Measured properties

composition & method & unit cell volume [Å³] \\
\hline
EuZnSn (Pnma, Z = 4, single crystal, single-crystal X-ray diffraction) & experiment & 304 \\
C17H22N2O2 (P1, Z = 1, 293 K, diffraction) & experiment & 377.8 \\
As2O3 (P21/c, Z = 4, diffraction) & experiment & 306.1 \\
SnS2 (trigonal layered, P-3m1, 3 atoms per cell, single crystal, single-crystal XRD) & experiment & 67.83 \\
H4C3O2 (Ibam, Z = 8, 125 K, diffraction) & experiment & 726.8 \\
NbSe2 (4Ha, P-6m2, 12 atoms per cell, 293 K) & experiment & 259.2 \\
CsAu (Pm-3m, 2 atoms per cell, diffraction) & experiment & 77.42 \\
KSnSb (P63mc, 6 atoms per cell, experimental value quoted from Lii and Haushalter) & experiment & 216.4 \\
C9H8BrNO2 (P-1, Z = 2, 296 K, diffraction) & experiment & 465.3 \\
ThCo5 (CaZn5 type, P6/mmm, 6 atoms per cell) & experiment & 86.49 \\
C (2H graphite, P63/mmc, 4 atoms per cell, powder, anode from discharged Li(Ni,Co,Mn)O2 cell, before storage, X-ray diffraction) & experiment & 34.88 \\
Ca3Al2(SiO4)3 (grossular (garnet), Ia-3d, Z = 8) & experiment & 1671 \\